Computed values

DFT-r2SCAN predicts that tetragonal SrIr2GeAs (I4mm) has a calculated band gap of 0.00 eV.
HSE06+D3(BJ) gives trigonal BeZnSeTe (P3m1) (-1.5% biaxial strain in the (0001) plane, other dimensions held) a calculated band gap of 2.51 eV.
In experiments on LiI (P63mc), the optical gap is 6.12 eV (film, exciton spectrum). PBE+D3(BJ) gives hexagonal lithium iodide a calculated band gap of 4.47 eV.
DFT-HSE06 predicts that cubic LiCa3SiCl3 (Pm-3m) has a calculated band gap of 0.63 eV.
PBEsol+D3(BJ) predicts that tetragonal rubidium azide (RbN3) (P4/mmm) (+3% biaxial strain in the (100) plane) has a calculated band gap of 3.71 eV.
Experiment gives KI (Fm-3m) at ambient pressure a band gap of 6.34 eV. DFT-PBEsol gives NaCl-type potassium iodide (at 3 GPa) a calculated band gap of 4.27 eV.
DFT-r2SCAN gives fluorite-type CoSi2 (Fm-3m) (-3% uniaxial strain along [001], other dimensions held) a calculated band gap of 0.00 eV.
DFT-HSE06 gives orthorhombic Cd2Ga5As5I4 (Imm2) a calculated band gap of 0.74 eV.
GW (G0W0 from PBE) gives trigonal SrMg2Sb2 (P-3m1) a calculated band gap of 1.53 eV.
In the lab, unstrained SiO2 (phase not stated) shows a band gap of 9.0 eV (indirect). PBE0@PBE gives beta-cristobalite silica (I-42d) (-1% uniaxial strain along [001]) a calculated band gap of 8.42 eV.
DFT-r2SCAN predicts that rhombohedral KMnCl4 (R-3) has a calculated band gap of 1.23 eV.
r²SCAN+D4 predicts that Bi2Al5Se8Br5 (P3m1) has a calculated band gap of 1.38 eV.
PBE0@PBE gives rhombohedral sodium azide (NaN3) (R-3m) (at 5 GPa) a calculated band gap of 5.84 eV.
DD-r²SCANH with spin-orbit coupling gives cubic HgAl2S4 (Fd-3m) a calculated band gap of 2.60 eV.
optB86b-vdW predicts that Al2Te5 (C2/m) has a calculated band gap of 0.86 eV.
r²SCAN+rVV10 predicts that ZrBr2 (P63/mmc) has a calculated band gap of 0.75 eV.
r²SCAN+rVV10 predicts that orthorhombic CsGeBr2Cl (Cmc2_1) has a calculated band gap of 2.80 eV.
DFT-HSE06 gives tetragonal CsKZnTe2 (I4mm) a calculated band gap of 2.54 eV.
DFT-r2SCAN gives Li5InB4 (P2/m) a calculated band gap of 0.00 eV.
DFT-r2SCAN predicts that tetragonal SrBeCm2O5 (I4/mcm) has a calculated band gap of 3.45 eV.
When LiInS2 (Pna21) is measured, the band gap is 3.57 eV (orthorhombic, direct). an optimally tuned hybrid with spin-orbit coupling predicts that orthorhombic lithium thioindate has a calculated band gap of 4.01 eV.
DFT-r2SCAN predicts that triclinic potassium dicyanamide (KC2N3) (P1) has a calculated band gap of 3.24 eV.
DFT-r2SCAN predicts that rhombohedral RbO3Br (R3m) has a calculated band gap of 4.27 eV.
DFT-PBE predicts that monoclinic sodium stannite (Na2SnO2) (C2/m) has a calculated band gap of 1.74 eV.